TaSe2 (P63/mmc), sheet, 5 layers by PBE+D3(BJ) -> cleavage energy 0.57 J/m2
GaCr4S8 (F-43m) by PBE -> magnetic moment 0.00 μB/atom
HgInAlTe4 (I-4, #82) by HSE06@PBE -> calculated smallest direct gap 1.667 eV
Ru2GeTi (P4/mmm, #123) by PBEsol -> lowest optical phonon at the zone centre (negative if imaginary) 126.2 cm⁻¹, resistivity from phonons at 300 K (in the basal plane) 20.12 μΩ cm, resistivity from phonons at 300 K (along c) 70.98 μΩ cm, electron-phonon coupling constant λ 0.291, electrons' mean free path at 300 K 11.43 nm
SrPbHf2O6 (Amm2, #38), -2.4% [010] uniaxial strain by PBEsol -> volume 13.6 Å³/atom
3R-InCuO2 by PBEsol -> density 6.449 g/cm³, mean distance to the nearest neighbour 1.911 Å, lattice constant a 3.296 Å, lattice constant c 17.27 Å, mean distance from the In site to its 6 nearest neighbours 2.176 Å [experiment: a = 3.29, c = 17.39 Å (3-layer polytype, powder)]
AgLa (Pm-3m, #221) by r²SCAN -> volume 27.8 Å³/atom [experiment: volume = 26.58 Å³/atom (diffraction)]
PbSb2O4 (C2/m, #12) by r²SCAN+rVV10 -> volume 17.4 Å³/atom
K4PbO3 (P-1, #2) by PBEsol -> density 3.79 g/cm³
solute In in host Ag (T = 445 °C, −0.5 GPa applied) by PBEsol (remark: positive pressure is hydrostatic tension) -> solute-vacancy binding energy 0.0969 eV, exchange barrier 0.490 eV
CdI2-type hafnium disulphide, two-dimensional crystal, 4-layer stack by PBE+D3(BJ) -> surface electron affinity 5.22 eV
HgCoO2 (P2/m, #10) by r²SCAN+U -> volume 14.2 Å³/atom